Mg2Sc2Ir4B in No. 139, N substituting for B, 1/4 substitution; hybrid DFT (HSE06); substitution energy 1.9 eV
Zr3GeN in No. 63; DFT (r2SCAN); N NQCC (absolute value) 0.587 MHz; highest-frequency N NQR line 0.583 MHz
Pd2BiAs in No. 166; DFT (r2SCAN); ratio of absorption cross-section to particle volume for a small sphere suspended in water at wavelengths of 400 to 700 nm 16 μm²/μm³; ratio of absorption cross-section to particle volume for a small sphere suspended in water at wavelengths of 700 to 1350 nm 3.9 μm²/μm³
cubic hafnium(IV) nitride in No. 220; DFT (r2SCAN); bulk modulus B 216 GPa; vs measured: bulk modulus = 227 GPa (powder, compression measurements)
RuGa3 in No. 136; DFT (r2SCAN); density-of-states mass of conduction electrons 1.3 m0; effective density of states for electrons at T = 300 K 3.5e+19 per cm³; energy separation between the two lowest conduction bands 0.00 eV; hole effective mass 0.34 m0; valence-band density-of-states effective mass 0.92 m0; hole effective density of states (Nv) at 300 K 2.2e+19 per cm³
(110)-oriented Cu2In2O5 surface in No. 33, O termination above Cu, InO (out of In2O) and InO3; DFT (r2SCAN); E_surf 1.2 J m-2
orthorhombic PdS2 in Pbca, holes; HSE06 + spin-orbit coupling; largest ratio of power factor to scattering time at 300 K 6.3 ×10¹⁰ W/(m K² s); largest ratio of power factor to scattering time at 600 K 16 ×10¹⁰ W/(m K² s); largest ratio of power factor to scattering time at 900 K 27 ×10¹⁰ W/(m K² s)
NaBa4B10O18BrF2 in No. 14; DFT (r2SCAN); 5p-projected electron count per Ba site in the occupied bands 5.9; normalized first moment of the occupied Ba 5p projected density of states about the VBM -10.41 eV; 2p-projected electron count per B site in the occupied bands 1.1; normalized first moment of the occupied B 2p projected density of states about the VBM -5.52 eV; 2p-projected electron count per O site in the occupied bands 5.0; normalized first moment of the occupied O 2p projected density of states about the VBM -3.27 eV
HgCdTeS in R3m, holes; r2SCAN + spin-orbit coupling (remark: The undoped crystal's own electrons and holes change the coefficient by 10 μV/K or more up to 10¹⁹ per cm³ at 300 K, up to 10¹⁹ at 600 K and up to 10²⁰ at 900 K, and the second set's often at heavier doping and lower temperature too. Those values, of which some even have their sign reversed, hang on the gap, and on giving electrons and holes the same relaxation time. r2SCAN can close a real gap. HSE06 gives these bands a gap of 0.04 eV); largest ratio of power factor to scattering time at 300 K 4.2 ×10¹⁰ W/(m K² s); largest ratio of power factor to scattering time at 600 K 8.6 ×10¹⁰ W/(m K² s); largest ratio of power factor to scattering time at 900 K 15 ×10¹⁰ W/(m K² s)
La3TiP5 in No. 193, holes in the valence band; r2SCAN + spin-orbit coupling (remark: The undoped crystal's own electrons and holes change the coefficient by 10 μV/K or more up to 10²¹ per cm³ at 300 K, up to 10²¹ at 600 K and up to 10²¹ at 900 K, and the second set's often at heavier doping and lower temperature too. Those values hang on the overlap, and on giving electrons and holes the same relaxation time. r2SCAN can close a real gap. HSE06 gives these bands no gap); largest ratio of power factor to scattering time at 300 K 3.3 ×10¹⁰ W/(m K² s); largest ratio of power factor to scattering time at 600 K 8.4 ×10¹⁰ W/(m K² s); largest ratio of power factor to scattering time at 900 K 14 ×10¹⁰ W/(m K² s)
(100)-oriented La6AgGa surface in No. 139, slab thickness = 10.6 Å; DFT (r2SCAN); WF 2.8 eV
Ba2Hf3Se8 in C2/m; r2SCAN+rVV10 and r2SCAN; ⟨ħω_LO⟩ 23 meV